DFT results

ZnBa2I2Cl4 (I4/mmm)
functional: r2SCAN+rVV10
cell volume per atom: 30.6 Å^3/atom

Na5Ca2AlP4O16 (Cc)
functional: r2SCAN, of the electrons alone, at long wavelengths
index of refraction: 1.563
birefringence: 0.017

magnesium thiogallate (MgGa2S4) (I-4)
functional: r2SCAN meta-GGA
cell volume per atom: 22.2 Å^3/atom
experimental value: MgGa2S4 (C2/c): volume 20.81 Å³/atom (diffraction)

Na3TaTe4 (P-43m)
functional: r2SCAN meta-GGA
D_calc: 2.93 g/cm^3
formation energy with respect to competing phases: 41 meV per atom
energy of cohesion: 3.29 eV atom⁻¹